First-principles data

lead tetragermanate (PbGe4O9) [P321]
functional: r2SCAN shifted to the HSE06 gap + SOC
n(0): 1.89
ε∞: 3.59
n(589 nm): 1.93
birefringence Δn at long wavelengths: 0.040
Δn(589 nm): 0.045
Abbe number (νd): 34
experiment: PbGe4O9 (otjisumeite): refractive index 1.943 (single crystal, at 589 nm, greatest principal value)

Au0.746Rh0.254 [Fm-3m], randomly substituted solid solution
functional: DFT-r2SCAN
enthalpy of mixing: 108.8 meV/atom
alloy interaction parameter: 0.574 eV per shared site
crystal density: 17.37 g/cm^3
unit-cell volume increase over the Vegard value: 0.2 %

PbInCrF6 [P-31c]
functional: r2SCAN+U
main component Vzz of the EFG tensor at Cr: 0.35 ×10²¹ V/m²
Cr-site field-gradient asymmetry parameter: 0.00
magnitude of e²qQ/h at the Cr site: 1.29 MHz
highest NQR transition frequency for Cr: 0.643 MHz
main component Vzz of the EFG tensor at F: 8.78 ×10²¹ V/m²
F-site field-gradient asymmetry parameter: 0.34

C5H9LuN2O8 [C222_1]
functional: DFT-r2SCAN
refractive index for light polarized along the a axis: 1.588
refractive index for light polarized along the b axis: 1.625
refractive index nc (E ∥ c): 1.554

KPrS2 [R-3m], (10-11) facet, a half layer of K termination above S, from the bulk band edges
functional: r2SCAN+rVV10
remark: 4f levels left out
surface IP: 4.89 eV

Rb6(AsF6)F6 [R-3]
functional: DFT-r2SCAN
F 2p PDOS per atom integrated over occupied states: 5.6
occupied F 2p band centre relative to EF: -1.96 eV

CoIr2 [P-3m1]
functional: DFT-r2SCAN
second-order elastic constant C11: 622 GPa
second-order elastic constant C12: 195 GPa
second-order elastic constant C13: 151 GPa
second-order elastic constant C33: 580 GPa
second-order elastic constant C44: 140 GPa
second-order elastic constant C14: -45.3 GPa

crystalline TaN gate on Al2O3, with 2 O/nm² at the interface
functional: DFT-r2SCAN
remark: a learned potential made the glass; this method failed its lab check
WF_eff: 5.504 eV

AgCu2PS4 [I-42m], interstitial Ag
functional: DFT-HSE06
transition level ε(1-/1+) measured from the VBM: 1.84 eV
transition level ε(1-/1+) measured down from the CBM: 0.69 eV

Bi12SnO20 [I23], Zr on Bi's site
functional: DFT-HSE06
transition level ε(1-/1+) measured from the VBM: 2.75 eV
transition level ε(1-/1+) measured down from the CBM: 0.76 eV

beta-indium monoselenide, [11-20] axis strained uniaxially by -1%
functional: HSE06+D3
theoretical Eg^dir: 1.344 eV
experiment: unstrained InSe (P63/mmc): band gap 1.27 eV (300 K, optical absorption)

Ca2MoF8 [C2/m]
functional: r2SCAN+U
root-mean-square displacement of calcium atoms along a at 298 K: 0.102 Å
RMS atomic displacement (Ca, b axis, 298 K): 0.086 Å
root-mean-square displacement of calcium along the c axis at 298 K: 0.099 Å
root-mean-square displacement of molybdenum atoms along a at 298 K: 0.077 Å
RMS atomic displacement (Mo, b axis, 298 K): 0.073 Å
root-mean-square displacement of molybdenum along the c axis at 298 K: 0.095 Å

Na2CdSnS4 [C2]
functional: optB88-vdW
theoretical energy band gap: 1.80 eV

Mg2Pt3O8 [C2/m], interstitial oxygen
functional: r2SCAN with HSE06 band edges
remark: further charges may be stable
number of unpaired spins in charge state 0: 0.00
number of unpaired spins in charge state -1: 1

AlGeO3 [P-31m]
functional: G0W0 with spin-orbit coupling
theoretical energy band gap: 6.24 eV

Ba2CaUO6 [C2/m]
functional: r2SCAN + SOC
magnitude of the valence-band spin splitting: 0.00 meV
linear-in-k valence-band spin-splitting parameter: 0.00 eV Å
SOC-induced conduction-band spin splitting: 0.00 meV
CB spin-splitting coefficient α: 0.00 eV Å

BiHfSe [C2/m]
functional: r2SCAN+rVV10
imaginary dielectric function ε2 (interband only) at 3 eV: 8.6
imaginary dielectric function ε2 (interband only) at 5 eV: 8.2

TaN [P-62m], (11-20) surface, ending in 2 N over N
functional: DFT-r2SCAN
workfunction: 5.76 eV
experiment: TaN (phase not stated): work function 4.3 eV (film, approximate, gate metal)

KLaSiS4 [P21]
functional: r2SCAN+rVV10 and r2SCAN
band center of the strongest IR absorption: 564 cm⁻¹
intensity of the strongest IR band: 509 km/mol
total IR intensity: 2291 km/mol
highest polar longitudinal optical phonon frequency: 594 cm⁻¹

LaRh4In6 [I-42m]
functional: DFT-r2SCAN
CIELAB lightness L*: 77
CIE a*: 2
CIE b*: 6
metric chroma C*ab: 6

MnIrPtAu [Pmmm]
functional: LDA (VWN)
density of states within about 0.4 eV of the Fermi energy: 0.922 states/eV per atom
largest on-site spin moment: 3.577 Bohr magnetons

wurtzite GaN [P63mc], Fe on Ga's site next to Sc on Ga's site
functional: DFT-HSE06
complex binding energy (positive = bound) for EF at the VBM: 0.06 eV
complex binding energy (positive = bound) for EF at midgap: 0.04 eV
complex binding energy (positive = bound) for EF at the CBM: 0.09 eV
complex binding energy (positive = bound) for neutral pair from neutral constituents: 0.04 eV

SrVO3/ZnO(10-10)
functional: DFT-r2SCAN
interface energy per unit area: 0.90 J m⁻²

silica (SiO2) [C222]
functional: DFT-r2SCAN
static εr: 3.3
experiment: SiO2 (amorphous, vitreous silica): static permittivity 3.8 (293 K)